crystal & space group & system & functional & result & observed \\
\hline
CaSn(PO4)2 & C2/m & electrons as charge carriers & HSE06+SOC & (S²σ/τ)_max at T = 300 K 3.4 ×10¹⁰ W/(m K² s); (S²σ/τ)_max at T = 600 K 9.1 ×10¹⁰ W/(m K² s); (S²σ/τ)_max at T = 900 K 17 ×10¹⁰ W/(m K² s) & - \\
wurtzite ZnO & P6_3mc & - & r²SCANh & V/N 11.7 Å³/atom & volume 11.90 Å³/atom (293 K, diffraction) \\
Cs2Mn(CO3)2 & R-3m & - & HSE & computed E_gap 5.58 eV & - \\
MgIn2SnN4 & Pmm2 & - & vdW-DF3-opt1 & electronic density of states near the Fermi level (within about 0.2 eV) 0.038 states/eV per atom & - \\
trigonal K2SiH6 & - & - & GGA-PBEsol & computed direct gap Eg,dir 1.829 eV & - \\
MgCrIn5 & P4/mmm & - & r²SCAN & magnetic polarization J 0.27 T; spin polarization at EF -1 % & - \\
Pd6PtGa2 & Fmmm & - & r²SCAN & CIELAB lightness L* 82; CIE a* 2; yellowness (b*) 5; metric chroma C*ab 5 & - \\
UH4C8O6 & P-1 & - & r²SCAN+rVV10 & computed electronic band gap of a single layer 2.60 eV; computed monolayer bandgap with SOC 2.43 eV & - \\